First-principles data

Within GGA-PBE, Ga5AlN6 (P3m1) (-3.6% biaxial strain in the (10-10) plane, other dimensions held) is found to have a static dielectric constant ε0 of 9.5.

NiSi3P4 (I-42m, No. 121) (+2% biaxial strain in the (001) plane, other dimensions held) was studied in DFT-LDA, where its computed minimum direct band gap equals 0.444 eV.

Within GGA-PBE, CaSi2 (I41/amd) is found to have a mean density of states in a window of roughly ±0.2 eV centred on EF of 0.273 states/eV per atom.

Within r2SCAN with spin-orbit coupling, BiBa2TlS4 (Cm, No. 8) is found to have a CBM Rashba splitting parameter calculated with r²SCAN of 1.68 eV Å, a uniaxial spin fraction at the CB edge (r2SCAN) of 98 %, an overall weight of one spin axis in the CB-edge spin texture with the r2SCAN meta-GGA of 98 % and a valley splitting Δv of the valence band edge at the r²SCAN level of 0.000 meV.

TlCrSe2 (R3m) was studied in r²SCAN, where its volume equals 23.6 Å^3/atom.

Within r2SCAN+rVV10, Sn2Sb2Te5 (P-3m1, No. 164) (gap: HSE06, wavelength: 589, thickness: 500) is found to have a computed Kane energy EP of the lowest direct interband transition of 0.57 eV.

Cu (copper) (at 4.5 GPa) was studied in PET-OMAD-S (machine-learned potential), where its Voigt–Reuss–Hill shear modulus equals 57.85 GPa, its E_Hill equals 156.2 GPa, its c11 equals 211.6 GPa, its c12 equals 155.1 GPa, its c44 equals 93.11 GPa and its Poisson's ratio (Hill) equals 0.350. Experimentally, Cu (Fm-3m) at ambient pressure has a shear modulus of 47 GPa (298 K). Experimentally, Cu (fcc, Fm-3m) at ambient pressure has a Young's modulus of 120 GPa, a C11 of 169 GPa, a C12 of 121.4 GPa, a C44 of 74.64 GPa (300 K, electromagnetic acoustic resonance) and a Poisson's ratio of 0.34 (298 K).

AlNdH6 (R-3m, No. 166) was studied in r²SCAN, where its density equals 4.00 g/cm³ and its energy above the lowest-energy combination of other phases equals -12 meV/atom.

Within PET-MAD-S 1.6 (machine-learned potential), CdCN2 (R-3m) (at 5 GPa) is found to have an average κL at 300 K of 8.175 W m⁻¹ K⁻¹, an in-plane (⊥ c) lattice thermal conductivity at 300 K of 8.468 W m⁻¹ K⁻¹, a lattice thermal conductivity parallel to c (300 K) of 7.590 W m⁻¹ K⁻¹ and an isotropic average of the lattice thermal conductivity tensor at 300 K in the absence of isotopic disorder of 8.269 W m⁻¹ K⁻¹.

Within r²SCAN, BeCuMg (Imma, No. 74) is found to have a modulus of elasticity in shear of 75 GPa and an elastic modulus (E) of 180 GPa.

CoCdO3 (Pnma, No. 62) was studied in r²SCAN, where its density equals 7.32 g/cm³, its energy above the lowest-energy combination of other phases equals 149 meV/atom and its E_coh per atom equals 3.91 eV/atom.

Within r2SCAN+U+rVV10, RbCoCl3 (rubidium cobalt trichloride) (Pm-3m, No. 221) is found to have a density of 3.55 g/cm³ and an energy above the lowest-energy combination of other phases of 14 meV/atom.

Within r²SCAN, Co2YB6 (Immm, No. 71) is found to have a density of 5.72 g/cm³, an energy above the lowest-energy combination of other phases of 40 meV/atom, an E_coh per atom of 6.09 eV/atom and a density of states at the Fermi level of 0.26 per eV per atom.

Within GGA-PBEsol, Lu2IrPd (Fm-3m) is found to have a phonon-limited resistivity along the most conductive direction at 300 K of 5.88 uOhm cm, a maximum-to-minimum directional resistivity ratio of 1.00, a ρph(77 K) from Ziman's resistivity formula of 1.20 uOhm cm, a temperature coefficient of resistivity (TCR) due to electron-phonon scattering at 300 K of 0.345 % per K, a τ_Drude(300 K) of 24.4 fs and an unscreened plasma energy ħω_p calculated with the PBEsol functional of 5.84 eV.

Within DFT-LDA, an atomically thin sheet of SnPb3O4 (Pm, No. 6) (2 layers) is found to have a cleavage energy of 0.35 J/m2.

Within revPBE, GaP (gallium(III) phosphide) (+1.2% biaxial strain in the (001) plane) is found to have an average electron effective mass of 0.32 mₑ. Experiment gives GaP (F-43m) an electron mass of 0.25 m_e (n-type, cyclotron mass, B along [100], pulsed-field cyclotron resonance).

AlCsTe2 (C2/c, No. 15) was studied in r²SCAN, where its formation enthalpy equals -1.02 eV/atom.

AcTc4Si2 (Cmmm) was studied in GGA-PBE, where its formation enthalpy equals -0.44 eV/atom.

Within Boltzmann equation in PET-MAD, on a structure that the potential relaxed and DFT didn't, GaBiO4 (Cmmm, No. 65) (temperature: 300) is found to have an average lattice thermal conductivity at 300 K from the Boltzmann transport equation with a machine-learned potential of 17.93 W m⁻¹ K⁻¹, a BTE-calculated κ_latt in the direction of easiest heat flow at 300 K (ML interatomic potential) of 23.02 W m⁻¹ K⁻¹, a Boltzmann-transport lattice thermal conductivity κl along the poorest-conducting direction at 300 K from a machine-learned force field of 13.04 W m⁻¹ K⁻¹, a ratio of κL along the most conductive direction to that along the least conductive at 300 K (Boltzmann transport, ML interatomic potential) of 1.77, an isotopically pure mean κL at 300 K (MLIP, BTE) of 17.99 W m⁻¹ K⁻¹ and a mean relative phonon linewidth at 300 K (BTE, machine-learning potential) of 1.6 %.

Ag2Tl2SiS4 (Fddd, No. 70) was studied in r2SCAN+rVV10, where its strongest IR peak position equals 472 cm-1, its IR intensity of the strongest mode equals 632 km/mol per formula unit, its total IR intensity per unit volume equals 12.77 km/mol per Å³, its strongest IR peak intensity normalized to the sum of all IR intensities equals 23 % and its frequency of the highest optical mode at q = 0 neglecting LO–TO splitting equals 514 cm-1.

Within r2SCAN+rVV10, HgCsAs (P63/mmc, No. 194) is found to have a volume of 34.2 Å^3/atom.

Within r2SCAN with independent particles and HSE06's gap, at long wavelengths, Ba2P2Se6 (barium hexaselenodiphosphate(IV)) (P21/c, No. 14) is found to have a long-wavelength birefringence in the independent-particle approximation of 0.121 and a zero-frequency IPA refractive index n(0) of 2.37.

Within r2SCAN+U+rVV10, Ca2MnO4 (dicalcium manganate) (I4/mmm, No. 139) is found to have a formation enthalpy of -2.79 eV/atom.

Within r²SCAN, NaMnSb (P4/nmm) is found to have a site magnetic moment (max.) of 4.30 μB, a net magnetization of 0.00 T and a FM stabilisation energy against the most favourable competing order of -254.8 meV per magnetic atom. When it is measured, the ordered moment is 4.08 μB (powder, for Mn, 24 K, neutron diffraction).

Within r²SCAN, Os4EuKP4 (P4/mmm, No. 123) is found to have a site magnetic moment (max.) of 6.78 μB, a net magnetization of 0.42 T, an abs(P(EF)) of 23 % and a FM stabilisation energy against the most favourable competing order of 1 meV per magnetic atom.

Zr3N (P63/mmc, No. 194) was studied in PET-OMAD, where its thermal pressure coefficient at 300 K from a machine-learning potential equals 2.55 MPa/K.

Within r²SCAN, KAgI2 (potassium diiodoargentate(I)) (P-3m1, No. 164) is found to have an average electron effective mass of 0.27 mₑ.

Within r2SCAN+rVV10, CeCs2At6 (P63mc, No. 186) is found to have a magnetic moment per atom of 0.00 μ_B/atom.

Within r²SCAN, SrBi2O6Te (Cmc21, No. 36) is found to have a volume of 16.0 Å^3/atom.

HfRuPtSi2 (I-4m2) was studied in GGA-PBEsol, where its volume equals 15.2 Å^3/atom.

Within WC, NaNbO3 (sodium niobium oxide) (Amm2, No. 38) (-2% uniaxial strain along [010]) (remark: doubtful) is found to have a hole effective mass (harmonic mean over directions) of 1.593 mₑ.

OsMgSc2 (P4/mmm, No. 123) was studied in r²SCAN, where its density equals 6.22 g/cm³, its energy above the lowest-energy combination of other phases equals -18 meV/atom, its E_coh per atom equals 4.84 eV/atom and its density of states at the Fermi level equals 0.35 per eV per atom.